formula & symmetry & case & experimental value & functional & result \\
\hline
NaY(PO4)F & C2/m & - & - & r²SCAN & F 2p PDOS per atom integrated over occupied states 5.6; fluorine 2p band centre (filled states only, valence band top at zero) -2.94 eV \\
BaH2 & Fm-3m & - & BaH2 (Pnma): volume 18.54 Å³/atom (diffraction) & r²SCAN & volume 21.2 A^3/atom \\
ZnAlCl4 & #2 & - & - & HSE06+D3(BJ) & formation energy from the elements -1.45 eV per atom \\
Y(NH3)Br3 & #2 & - & - & HSE06 & calculated band gap E_g 5.02 eV \\
Sc5ZrPd4 & #123 & - & - & r²SCAN & stiffness coefficient c11 164 GPa; stiffness coefficient c12 77.7 GPa; stiffness coefficient c13 78.2 GPa; stiffness coefficient c33 144 GPa; stiffness coefficient c44 46.0 GPa; stiffness coefficient c66 39.1 GPa \\
IrPdP & #129 & - & - & r²SCAN & formation energy from the elements -0.51 eV per atom \\
Ba3Lu4O9 & R3 & - & - & r2SCAN shifted to the HSE06 gap & optical absorption edge at 1 μm⁻¹ (direct transitions only) 5.06 eV; calculated blueshift of the absorption onset from the bandgap 0.06 eV; optical absorption edge at 10 μm⁻¹ (direct transitions only) 5.56 eV; α at 589 nm (direct transitions only) 0.00 per μm; η_max of an ideal 0.5 μm thick solar cell (direct transitions only) 0.0 % \\
zeta-Mn2N & - & N 1s level, reference: TiN, in space group 225 & - & r²SCAN & binding energy E_B (E_F = 0) 397.21 eV; core-level shift (CLS) 0.04 eV; core-level binding energy shift due to initial-state effects 0.20 eV; screening correction to the initial-state core-level shift -0.16 eV \\
Bi2Ti4O11(20-1)/Si(111) stack, lattice match 3 & - & - & - & r2SCAN+rVV10 & shortest interfacial contact distance 1.67 angstrom \\
Al4TiO8 & #12 & conduction electrons & - & r2SCAN with spin–orbit coupling & S at carrier concentration 1e+18 cm⁻³ and T = 900 K -755 uV/K; S at carrier concentration 1e+19 cm⁻³ and T = 900 K -556 uV/K; S at carrier concentration 1e+20 cm⁻³ and T = 900 K -357 uV/K; S at carrier concentration 1e+21 cm⁻³ and T = 900 K -150 uV/K \\
YMo2Fe5Co5 & #2 & - & - & r²SCAN & DOS at E_F 0.82 per eV per atom \\
ThFe2SnC & #63 & - & - & r²SCAN & largest atom-resolved magnetic moment 2.29 μB; μ_0M 0.00 T; Fermi-level spin polarization magnitude 0.00 %; lowest energy among non-FM spin configurations, referenced to FM -207 meV per magnetic atom \\